First-principles data

tetragonal NiInAs (space group P4/nmm) / DFT (PBEsol) / formation energy -0.13 eV per atom
triclinic FeAlW$_{2}$O$_{8}$ (space group P$\bar{1}$) / r²SCAN+U / mean Bader charge (Fe) 1.92 e / mean Bader charge (Al) 2.60 e / mean Bader charge (W) 2.91 e / mean Bader charge (O) -1.29 e
ZrCuAs2 (space group I4/mmm) / r2SCAN meta-GGA / permittivity at 633 nm (ε1) 1.1 / permittivity at 633 nm (ε2) 21
cubic Zr$_{4}$Rh$_{7}$Si$_{6}$ (space group Im$\bar{3}$m) / r2SCAN meta-GGA / formation energy -1.07 eV per atom
hexagonal BaHfSi3O9 (space group P-6c2), Al(Hf) defect / r²SCAN with HSE06 band edges (remark: further charges may be stable) / zero phonon line (electron capture at charge 0) 4.65 eV / relaxation energy (electron capture at charge 0) 1.36 eV / mean phonon energy (electron capture at charge 0) 82 meV / lower bound on the Huang Rhys factor (electron capture at charge 0) 16.5 / classical barrier to nonradiative capture (electron capture at charge 0) 1.98 eV / emission peak if radiative (electron capture at charge 0) 3.29 eV
Rb3TaSe2Po2 (space group Fmm2), (110) surface, 12.7 Å film / r2SCAN meta-GGA / calculated band gap 1.86 eV
Ti$_{3}$Ge(110)/Bi(01$\bar{1}$2) interface / r²SCAN+rVV10 / work of separation 1.95 J/m² / shortest distance across 2.82 Å / contact potential -0.420 eV
InAlN2 (space group R3m), +1.6% biaxial strain in the (10-10) plane, other dimensions held / DFT (PBEsol) / energy relative to the unstrained cell 7.742 meV/atom / mean in-plane stress, positive in tension 5.975 GPa
orthorhombic RhSn$_{2}$ (space group Cmce), ε_[100] = +2%, uniaxial / PET-MAD-S 1.6 (machine-learned potential) / volume 20.6 Å³ per atom [experiment: unstrained RhSn2 (I4/mcm): volume 19.37 Å³/atom (diffraction)]
C3H8Cl5N2NaO2Os (space group P-1) / r²SCAN+rVV10 shifted to the HSE06 gap / refractive index at 589 nm (at 40° from b) 1.90 / refractive index at 589 nm (at 29° from c) 2.00 / refractive index at 589 nm (at 22° from a) 2.01
rhombohedral KAgF$_{6}$ (space group R$\bar{3}$m), under 1.5 GPa pressure / DFT (PBEsol) (remark: doubtful: two programs disagree under PBEsol) / lowest optical phonon at the zone centre (negative if imaginary) -53.13 cm⁻¹
TiVCAs (space group P-3m1) / r2SCAN meta-GGA / field gradient Vzz (Ti) 0.79 ×10²¹ V/m² / field gradient's asymmetry (Ti) 0.00 / quadrupole coupling size (Ti) 4.72 MHz / highest NQR line (Ti) 1.01 MHz / field gradient Vzz (V) 0.25 ×10²¹ V/m² / field gradient's asymmetry (V) 0.00
CuAl$_{2}$(110) contact on ilmenite-type CaSnO$_{3}$(0001) / r²SCAN+rVV10 with HSE06 band edges (remark: this method failed a lab check: a barrier's change between two metals on one substrate) / electron barrier 0.19 eV / hole barrier 4.62 eV
a-Si$_{24.7}$Al$_{7.2}$Zn$_{3.9}$O$_{64.2}$ / r²SCAN+rVV10 (remark: a learned potential made the glass) / density 2.666 g/cm³ / Young's modulus 77.312 GPa / mean coordination of the cations 4.078 / mean bond length 1.701 Å / formation energy -2.877 eV/atom
LiSrP3O9 (space group P-1), (001) surface, ending in O over O and Sr / r2SCAN meta-GGA / surface energy 0.60 J/m²
monoclinic KRbSrZn$_{2}$Se$_{4}$ (space group Cm) / DFT (PBEsol) / hole mass (harmonic mean over directions) 0.728 m_e / shear modulus (Hill average) 13.75 GPa / Young's modulus (Hill average) 34.48 GPa / Poisson's ratio (Hill average) 0.254 / longitudinal speed of sound in a polycrystal 3.108 km/s